Computed values

Q: What does DFT (r2SCAN) give for the (0 1 0) Cu<sub>2</sub>SiS<sub>2</sub>Se surface in Imm2, #44 (11.0 Å thick)?
A: The E<sub>vac</sub> − E<sub>CBM</sub> is 4.00 eV.

Q: What does hybrid DFT (HSE06) give for the potassium scandium tin sulfide K<sub>2</sub>Sc<sub>2</sub>SnS<sub>6</sub> in C2/m, #12?
A: The calculated direct gap E<sub>g</sub>^dir is 2.69 eV, the calculated band gap with SOC is 2.16 eV and the calculated direct band gap with SOC is 2.68 eV.

Task: estimate the DFT (r2SCAN) result for the (1 0 0) La<sub>3</sub>BO<sub>3</sub>N<sub>2</sub> surface in Pnma, #62 (top layer O, then O and O).
Answer: specific surface energy 0.79 J m⁻²

Task: estimate the DFT (r2SCAN) result for CaCoNiSi2 in I-4m2.
Answer: volume 15.1 Å³ per atom

Task: estimate the r2SCAN+rVV10 result for PuBr2Cl2 in Cmmm.
Answer: magnitude of the Pu spin magnetic moment with spin-orbit coupling 3.70 μB and total spin moment (SOC included) 3.85 μB per formula unit

Q: What does DFT (r2SCAN) give for Sr4AgZn3 in Pmm2?
A: The average QTAIM atomic volume of Sr is 24.6 Å³, the average QTAIM atomic volume of Ag is 40.7 Å³ and the average QTAIM atomic volume of Zn is 37.7 Å³.

Q: What does r2SCAN+rVV10 give for the SrMoO<sub>4</sub> (001)/Bi<sub>2</sub>OS<sub>2</sub> (001) interface?
A: The work of interfacial separation is 0.56 J m⁻², the shortest nearest-neighbour distance across the interface is 2.75 Å and the interfacial dipole is -0.02 eV.

Task: estimate the DFT (r2SCAN) result for CrCoRuGa in F-43m.
Answer: Im ε<sub>inter</sub> at ħω = 0.5 eV 28, Im ε<sub>inter</sub> at ħω = 0.75 eV 37, Im ε<sub>inter</sub> at ħω = 1 eV 42, Im ε<sub>inter</sub> at ħω = 1.25 eV 40, Im ε<sub>inter</sub> at ħω = 1.5 eV 41 and Im ε<sub>inter</sub> at ħω = 2 eV 32

Q: What does HSE06+D3 give for a two-dimensional structure of indium monotelluride (InTe) in R-3m, #166 (layer count 2)?
A: The calculated band-gap energy is 1.57 eV.
In experiments on InTe (P63/mmc), the band gap is 1.8 eV (film, 2 layers, scanning tunnelling spectroscopy).

Task: estimate the r2SCAN+rVV10 shifted to the HSE06 gap result for C<sub>14</sub>H<sub>6</sub>CuN<sub>7</sub> in C222<sub>1</sub>, #20.
Answer: refractive index in the long-wavelength limit 1.82, ε<sub>inf</sub> 3.33, refractive index at 589 nm 1.91, birefringence in the long-wavelength limit 0.131, optical anisotropy Δn (589 nm) 0.126 and Abbe coefficient 11

Task: estimate the DFT (r2SCAN) result for TiPd12Al3 in P4/mmm.
Answer: ε<sub>1</sub> at 633 nm -4.0 and imaginary part of the relative permittivity at 633 nm 36

Q: What does DFT (r2SCAN) give for intermetallic AcMg<sub>2</sub>Au in Cmcm, #63?
A: The bare plasma frequency ω<sub>pl</sub> is 3.77 eV, the √⟨v_F²⟩ is 4.91 ×10⁵ m/s, the product of resistivity and mean free path is 18.5 ×10⁻¹⁶ Ω m², the ħω_p,min is 3.29 eV, the largest principal plasma frequency is 4.45 eV and the resistivity–mean free path product along the best axis is 14.1 ×10⁻¹⁶ Ω m².

Task: estimate the DFT (r2SCAN) result for intermetallic HfTiRu<sub>2</sub> in P4/mmm, #123.
Answer: bare plasma frequency ω<sub>pl</sub> 4.28 eV, √⟨v_F²⟩ 7.28 ×10⁵ m/s, product of resistivity and mean free path 20.2 ×10⁻¹⁶ Ω m², ħω_p,min 4.23 eV, largest principal plasma frequency 4.30 eV and resistivity–mean free path product along the best axis 20.1 ×10⁻¹⁶ Ω m²

Task: estimate the DFT (r2SCAN) result for YFe<sub>2</sub>GeSi in I4mm, #107.
Answer: average Bader charge of Y 1.68 e, average Bader charge of Fe 0.10 e, average Bader charge of Ge -1.09 e and average Bader charge of Si -0.79 e

Task: estimate the DFT (r2SCAN) result for the niobium vanadium silicide Nb<sub>2</sub>VSi<sub>2</sub> in P4/mbm, #127.
Answer: CIELAB lightness L* 77, CIELAB a* (+ red, − green) 0.00, CIELAB b* 3 and metric chroma C*<sub>ab</sub> 3

Task: estimate the DFT (r2SCAN) result for intermetallic YMg<sub>2</sub>Au<sub>2</sub>Zn<sub>2</sub> in R-3m, #166.
Answer: V<sub>zz</sub>(Zn) 9.88 ×10²¹ V/m², EFG asymmetry parameter η at the Zn site 0.00, Zn quadrupolar coupling magnitude 29.1 MHz and frequency of the uppermost Zn NQR line 8.74 MHz

Q: What does DFT (r2SCAN) give for a (0 0 1)-oriented surface of calcium platinum germanide Ca<sub>2</sub>Pt<sub>2</sub>Ge in C2/c, #15 (top layer Ge, then Ca and, on the other side, top layer Ca, then 2 Pt)?
A: The mean surface energy γ is 1.07 J m⁻² and the mean tensile surface stress τ (in-plane average) is 1.0 N/m.

Task: estimate the DFT (r2SCAN) result for intermetallic Ag<sub>2</sub>Zn in C2/m, #12.
Answer: volume-normalized absorption cross section of a small nanosphere in water (400–700 nm) 22 μm²/μm³ and volume-normalized absorption cross section of a small nanosphere in water (700–1350 nm) 1.2 μm²/μm³

Task: estimate the DFT (r2SCAN) result for the strontium silver gold germanide Sr<sub>2</sub>AgAu<sub>4</sub>Ge<sub>3</sub> in P-4m2, #115.
Answer: density of states at the Fermi level with spin-orbit coupling 0.34 per eV per atom

Task: estimate the r2SCAN+rVV10 result for the TaAs<sub>2</sub> (10-1)/HfSiO<sub>4</sub> (101) interface (remark: this method failed a lab check: work of separation).
Answer: work of interfacial separation 0.68 J m⁻²

Q: What does DFT (r2SCAN) give for D019 WCo<sub>3</sub> in P6<sub>3</sub>/mmc, #194?
A: The ρ × λ (worst axis) is 19.5 ×10⁻¹⁶ Ω m².

Task: estimate the DFT (r2SCAN) result for intermetallic YCu<sub>3</sub>Ga<sub>2</sub> in P6<sub>3</sub>/mmc, #194.
Answer: reflectance (λ = 450 nm) 41 %, reflectance (λ = 550 nm) 61 %, reflectance (λ = 633 nm) 63 % and reflectance (λ = 650 nm) 63 %

Q: What does r2SCAN+SOC give for mobile holes (h⁺) in yttrium silver oxide Y<sub>3</sub>AgO<sub>6</sub> in P-1, #2 (remark: The undoped crystal's own electrons and holes change the coefficient by 10 μV/K or more up to 10¹⁸ per cm³ at 900 K, and the second set's often at heavier doping and lower temperature too. Those values hang on the gap, and on giving electrons and holes the same relaxation time. r2SCAN usually makes a gap too narrow. HSE06 gives these bands a gap of 2.47 eV)?
A: The thermoelectric power (TEP) at 600 K with doping of 1e+18 per cubic centimetre is 775 μV/K, the thermoelectric power (TEP) at 600 K with doping of 1e+19 per cubic centimetre is 577 μV/K, the thermoelectric power (TEP) at 600 K with doping of 1e+20 per cubic centimetre is 378 μV/K and the thermoelectric power (TEP) at 600 K with doping of 1e+21 per cubic centimetre is 182 μV/K.

Task: estimate the DFT (r2SCAN) result for lithium scandate (LiScO<sub>2</sub>) in I4<sub>1</sub>/amd, #141.
Answer: occupation n_3d per Sc atom 1.3, occupied Sc 3d band center relative to the valence band maximum -2.23 eV, occupation n_2p per O atom 5.1 and occupied O 2p band center relative to the valence band maximum -1.66 eV